When In0.5Al0.5P (zincblende random alloy, F-43m) is measured, the smallest direct gap is 2.6 eV (film, low-temperature optical absorption). GW (G0W0@PBE) predicts that ordered In0.5Al0.5P (space group P3m1, no. 156) has a computed energy band gap of 2.11 eV.
Experiment gives PdO (P42/mmc) at ambient pressure a band gap of 1.0 eV. RPBE predicts that tetragonal PdO (space group P42/mmc) (at 10 GPa) has a computed energy band gap of 0.00 eV.
DFT-PBE predicts that Ba3Mn(CN)3 (space group P63/m, no. 176) has a computed energy band gap of 0.00 eV.
hybrid DFT (HSE06) gives CsCu2NbTe4 (space group Ama2, no. 40) a computed energy band gap of 1.66 eV.
As measured, MgTl (Pm-3m) has a band gap of 0 eV (a metal, no gap). RPBE gives B2 MgTl a computed energy band gap of 0.00 eV.
PBE+D3 predicts that SrSbP (space group P4/nmm, no. 129) (biaxially strained by +1.6% in the (001) plane) has a computed energy band gap of 0.00 eV.
hybrid DFT (HSE06) gives CdSb2S3I2 (space group C2/m) a computed energy band gap of 1.86 eV.
r2SCAN+rVV10 predicts that KPb2SbTe4 (space group R3m, no. 160) has a computed energy band gap of 0.61 eV.